Experimental results

Q: What volume of the unit cell has been measured for TmH6C3O9 (P-1, Z = 2, 295 K, diffraction)?
A: 382.2 Å³, or 10.06 Å³ per atom.

Q: What volume of the unit cell has been measured for Yb9Mn4Bi9 (Pbam, 44 atoms per cell, 90 K, diffraction)?
A: 1301 Å³, or 29.56 Å³ per atom.

Q: What volume of the unit cell has been measured for La3BC2Br2 (Pnma, Z = 4, diffraction)?
A: 704.2 Å³, or 22.01 Å³ per atom.

Task: give the experimental result for Cs3TaO8 (K3CrO8 type, I-42m, Z = 2).
Answer: volume of the unit cell 455.3 Å³, or 18.97 Å³ per atom

Q: What volume of the unit cell has been measured for CsZnBP2O8 (P-1, 26 atoms per cell, diffraction)?
A: 373.9 Å³, or 14.38 Å³ per atom.

Q: What volume of the unit cell has been measured for LiMg0.5Ti1.5O4 (alloy, spinel, P4332, 56 atoms per cell, with cation-ordering superstructure)?
A: 586.4 Å³, or 10.47 Å³ per atom.

Q: What volume of the unit cell has been measured for NdTaO4 (I41/a, 24 atoms per cell, diffraction)?
A: 331.4 Å³, or 13.81 Å³ per atom.

Q: What volume of the unit cell has been measured for Fe9S8 (iron-pentlandite, Fm-3m, 68 atoms per cell)?
A: 1158 Å³, or 17.02 Å³ per atom.